Calculated properties

r2SCAN + SOC gives Ta8Mn [I4/mmm] a magnetocrystalline anisotropy K of -1.11 MJ/m³, a magnetic anisotropy energy (MAE) of -1.1 meV per magnetic atom and a spin magnetization μ₀M of 0.12 T.
r2SCAN + SOC gives NiIr [Cm] a magnetocrystalline anisotropy K of 11.2 MJ/m³, a magnetic anisotropy energy (MAE) of 1.1 meV per magnetic atom, an anisotropy field Ba of 52 T, a hardness parameter κ of 6.95, a theoretical maximum energy product of 58 kJ/m³ and a spin magnetization μ₀M of 0.54 T.
r2SCAN + SOC predicts that HfFe₆Sn₆ [P6/mmm] has a magnetocrystalline anisotropy K of -3.09 MJ/m³ and a magnetic anisotropy energy (MAE) of -0.71 meV per magnetic atom.
r2SCAN + SOC gives Pt2NiAl [P4/mmm] a magnetocrystalline anisotropy K of -5.53 MJ/m³, a magnetic anisotropy energy (MAE) of -1.9 meV per magnetic atom and a spin magnetization μ₀M of 0.18 T.
r2SCAN + SOC predicts that LaFeGe3 [I4mm] has a magnetocrystalline anisotropy K of -0.15 MJ/m³ and a spin magnetization μ₀M of 0.14 T.
r2SCAN + SOC gives Ni₁₅ZnAl₄ [P4/mmm] a magnetocrystalline anisotropy K of 0.018 MJ/m³, a magnetic anisotropy energy (MAE) of 0.0016 meV per magnetic atom and a spin magnetization μ₀M of 0.27 T.
r2SCAN + SOC predicts that Mn2HfSe6 [C2/m] has a magnetocrystalline anisotropy K of 0.098 MJ/m³ and a magnetic anisotropy energy (MAE) of 0.062 meV per magnetic atom.
When FeNi2 (alloy, Fm-3m) is measured, the saturation moment per atom is 1.444 μB (2 K, SQUID). r2SCAN + SOC gives FeNi₂ [C2/m] a magnetocrystalline anisotropy K of 0.095 MJ/m³, a magnetic anisotropy energy (MAE) of 0.0065 meV per magnetic atom, an anisotropy field Ba of 0.15 T, a hardness parameter κ of 0.22, a theoretical maximum energy product of 172 kJ/m³ and a spin magnetization μ₀M of 1.58 T.
r2SCAN + SOC gives Ba₃Ir₂O₉ [R3̄c] a magnetocrystalline anisotropy K of 15.4 MJ/m³ and a magnetic anisotropy energy (MAE) of 9.8 meV per magnetic atom.
r2SCAN + SOC gives Y6MnSb2 [P-62m] a magnetocrystalline anisotropy K of -0.088 MJ/m³, a magnetic anisotropy energy (MAE) of -0.14 meV per magnetic atom and a spin magnetization μ₀M of 0.06 T.
r2SCAN + SOC gives Fe3Rh12Ir [P4/mmm] a magnetocrystalline anisotropy K of -1.31 MJ/m³, a magnetic anisotropy energy (MAE) of -0.59 meV per magnetic atom and a spin magnetization μ₀M of 0.22 T.
r2SCAN + SOC predicts that CsCrP₂OS₆ [C2] has a magnetocrystalline anisotropy K of 0.051 MJ/m³, a magnetic anisotropy energy (MAE) of 0.088 meV per magnetic atom and a spin magnetization μ₀M of 0.13 T.